Computed values

[PBEsol+DMFT at 600 K with a fixed double counting, paramagnetic] Co3TeSe2 (Pmmn), double counting: fixed, kelvin: 600: band gap of the paramagnetic state from DMFT = 0.0 eV, mass enhancement m*/m from DFT+DMFT = 1.7, Sommerfeld coefficient γ per formula unit from DMFT = 33.5 mJ/(mol K²), largest long-lived local moment along one axis in paramagnetic DMFT = 0.6 μB, largest unscreened (instantaneous) local moment along one axis within DMFT = 1.63 μB
[PBEsol+DMFT at 600 K with a fixed double counting, paramagnetic] MnFeGe2 (P21), double counting: fixed, kelvin: 600: band gap of the paramagnetic state from DMFT = 0.0 eV, long-time μ_loc (DMFT) = 2.1 μB, DMFT instantaneous local magnetic moment = 2.70 μB
[PBEsol+DMFT at 600 K with a fixed double counting, paramagnetic] Ti3Pt (Pm-3n), double counting: fixed, kelvin: 600: band gap of the paramagnetic state from DMFT = 0.0 eV, mass enhancement m*/m from DFT+DMFT = 1.2, Sommerfeld coefficient γ per formula unit from DMFT = 15.8 mJ/(mol K²), largest long-lived local moment along one axis in paramagnetic DMFT = 0.2 μB, largest unscreened (instantaneous) local moment along one axis within DMFT = 1.64 μB; vs lab value: Ti3Pt (A15, Pm-3n): band gap 0 eV (a metal, no gap)
[PBEsol+DMFT at 600 K, paramagnetic] NbTcO4 (I41md), double counting: following, kelvin: 600: band gap of the paramagnetic state from DMFT = 0.3 eV, largest long-lived local moment along one axis in paramagnetic DMFT = 1.6 μB, largest unscreened (instantaneous) local moment along one axis within DMFT = 2.07 μB
[PBEsol+DMFT at 600 K with a fixed double counting, paramagnetic] BaNi2S2 (I4/mmm), double counting: fixed, kelvin: 600: band gap of the paramagnetic state from DMFT = 0.0 eV, largest long-lived local moment along one axis in paramagnetic DMFT = 0.8 μB, largest unscreened (instantaneous) local moment along one axis within DMFT = 1.03 μB
[PBEsol+DMFT at 600 K, paramagnetic] FeN (F-43m), double counting: following, kelvin: 600: band gap of the paramagnetic state from DMFT = 0.8 eV, largest long-lived local moment along one axis in paramagnetic DMFT = 4.2 μB, largest unscreened (instantaneous) local moment along one axis within DMFT = 4.23 μB
[PBEsol+DMFT at 600 K, paramagnetic] Ru2NbO6 (P42/mnm), double counting: following, kelvin: 600: band gap of the paramagnetic state from DMFT = 0.0 eV, mass enhancement m*/m from DFT+DMFT = 1.9, Sommerfeld coefficient γ per formula unit from DMFT = 29.4 mJ/(mol K²), largest long-lived local moment along one axis in paramagnetic DMFT = 0.7 μB, largest unscreened (instantaneous) local moment along one axis within DMFT = 1.61 μB
[PBEsol+DMFT at 600 K with a fixed double counting, paramagnetic] FeGe2 (I4/mcm): band gap of the paramagnetic state from DMFT = 0.0 eV, mass enhancement m*/m from DFT+DMFT = 2.6, Sommerfeld coefficient γ per formula unit from DMFT = 33.1 mJ/(mol K²), DMFT instantaneous local magnetic moment = 1.90 μB, long-time μ_loc (DMFT) = 0.9 μB; vs lab value: band gap 0 eV (metallic, no gap)
[PBEsol+DMFT at 600 K, paramagnetic] Z-phase CrTaN (P4/nmm), double counting: following, kelvin: 600: band gap of the paramagnetic state from DMFT = 0.0 eV, mass enhancement m*/m from DFT+DMFT = 1.2, Sommerfeld coefficient γ per formula unit from DMFT = 2.6 mJ/(mol K²), largest long-lived local moment along one axis in paramagnetic DMFT = 0.1 μB, largest unscreened (instantaneous) local moment along one axis within DMFT = 1.87 μB
[PBEsol+DMFT at 600 K, paramagnetic] Sr2CuTiO5 (P4mm), double counting: following, kelvin: 600: band gap of the paramagnetic state from DMFT = 0.0 eV, mass enhancement m*/m from DFT+DMFT = 2.0, Sommerfeld coefficient γ per formula unit from DMFT = 3.8 mJ/(mol K²), largest long-lived local moment along one axis in paramagnetic DMFT = 0.2 μB, largest unscreened (instantaneous) local moment along one axis within DMFT = 0.79 μB
[PBEsol+DMFT at 600 K, paramagnetic] Cr2RhIr (P63/mmc), kelvin: 600: band gap of the paramagnetic state from DMFT = 0.0 eV
[PBEsol+DMFT at 600 K with a fixed double counting, paramagnetic] awaruite (FeNi3), double counting: fixed, kelvin: 600: band gap of the paramagnetic state from DMFT = 0.0 eV, largest long-lived local moment along one axis in paramagnetic DMFT = 2.6 μB, largest unscreened (instantaneous) local moment along one axis within DMFT = 2.78 μB
[PBEsol+DMFT at 600 K with a fixed double counting, paramagnetic] TiFeCo4Si2 (I41/amd), double counting: fixed, kelvin: 600: band gap of the paramagnetic state from DMFT = 0.0 eV, largest long-lived local moment along one axis in paramagnetic DMFT = 2.5 μB, largest unscreened (instantaneous) local moment along one axis within DMFT = 2.67 μB
[PBEsol+DMFT at 600 K with U = 12 eV, paramagnetic] O'3-sodium nickel dioxide, u: 12.0, double counting: following, kelvin: 600: band gap of the paramagnetic state from DMFT = 0.0 eV, largest long-lived local moment along one axis in paramagnetic DMFT = 1.0 μB, largest unscreened (instantaneous) local moment along one axis within DMFT = 1.39 μB
[PBEsol+DMFT at 600 K, paramagnetic] MgFe2O4 (R3m), double counting: following, kelvin: 600: band gap of the paramagnetic state from DMFT = 4.0 eV, largest long-lived local moment along one axis in paramagnetic DMFT = 4.7 μB, largest unscreened (instantaneous) local moment along one axis within DMFT = 4.74 μB
[PBEsol+DMFT at 600 K with a fixed double counting, paramagnetic] Fe2NiGa inverse Heusler alloy, double counting: fixed, kelvin: 600: band gap of the paramagnetic state from DMFT = 0.0 eV, largest long-lived local moment along one axis in paramagnetic DMFT = 2.4 μB, largest unscreened (instantaneous) local moment along one axis within DMFT = 2.67 μB
[PBEsol+DMFT at 600 K with a fixed double counting, paramagnetic] LaNi2AsN (Cmcm): band gap of the paramagnetic state from DMFT = 0.0 eV, mass enhancement m*/m from DFT+DMFT = 1.4, Sommerfeld coefficient γ per formula unit from DMFT = 11.1 mJ/(mol K²), largest unscreened (instantaneous) local moment along one axis within DMFT = 1.06 μB, largest long-lived local moment along one axis in paramagnetic DMFT = 0.1 μB; vs lab value: band gap 0 eV (metallic, no gap)
[PBEsol+DMFT at 600 K with a fixed double counting, paramagnetic] CoPt2S4 (Fd-3m), double counting: fixed, kelvin: 600: band gap of the paramagnetic state from DMFT = 0.0 eV, mass enhancement m*/m from DFT+DMFT = 1.8, Sommerfeld coefficient γ per formula unit from DMFT = 19.1 mJ/(mol K²), largest long-lived local moment along one axis in paramagnetic DMFT = 0.7 μB, largest unscreened (instantaneous) local moment along one axis within DMFT = 1.61 μB
[PBEsol+DMFT at 600 K with a fixed double counting, paramagnetic] WMn2B2 (P42/mnm), double counting: fixed, kelvin: 600: band gap of the paramagnetic state from DMFT = 0.0 eV, mass enhancement m*/m from DFT+DMFT = 3.0, Sommerfeld coefficient γ per formula unit from DMFT = 44.5 mJ/(mol K²), largest long-lived local moment along one axis in paramagnetic DMFT = 1.4 μB, largest unscreened (instantaneous) local moment along one axis within DMFT = 2.37 μB
[PBEsol+DMFT at 600 K with a fixed double counting, paramagnetic] YCu5O8Cl (Immm), double counting: fixed, kelvin: 600: band gap of the paramagnetic state from DMFT = 0.0 eV, largest long-lived local moment along one axis in paramagnetic DMFT = 0.6 μB, largest unscreened (instantaneous) local moment along one axis within DMFT = 0.89 μB
[PBEsol+DMFT at 600 K with U = 12 eV, paramagnetic] Ac2NiAlO6 (I4/mmm), u: 12.0, double counting: following, kelvin: 600: band gap of the paramagnetic state from DMFT = 0.0 eV, largest long-lived local moment along one axis in paramagnetic DMFT = 1.0 μB, largest unscreened (instantaneous) local moment along one axis within DMFT = 1.41 μB
[PBEsol+DMFT at 600 K, paramagnetic] iron(III) oxyfluoride (FeOF) (Pca21), double counting: following, kelvin: 600: band gap of the paramagnetic state from DMFT = 4.5 eV, largest long-lived local moment along one axis in paramagnetic DMFT = 4.7 μB, largest unscreened (instantaneous) local moment along one axis within DMFT = 4.76 μB
[PBEsol+DMFT at 600 K with a fixed double counting, paramagnetic] WFeAl4 (F222), double counting: fixed, kelvin: 600: band gap of the paramagnetic state from DMFT = 0.0 eV, mass enhancement m*/m from DFT+DMFT = 2.1, Sommerfeld coefficient γ per formula unit from DMFT = 54.1 mJ/(mol K²), largest long-lived local moment along one axis in paramagnetic DMFT = 1.3 μB, largest unscreened (instantaneous) local moment along one axis within DMFT = 2.05 μB
[PBEsol+DMFT at 600 K with a fixed double counting, paramagnetic] CoTe (P63/mmc), double counting: fixed, kelvin: 600: band gap of the paramagnetic state from DMFT = 0.0 eV, mass enhancement m*/m from DFT+DMFT = 1.6, Sommerfeld coefficient γ per formula unit from DMFT = 5.2 mJ/(mol K²), largest long-lived local moment along one axis in paramagnetic DMFT = 0.3 μB, largest unscreened (instantaneous) local moment along one axis within DMFT = 1.39 μB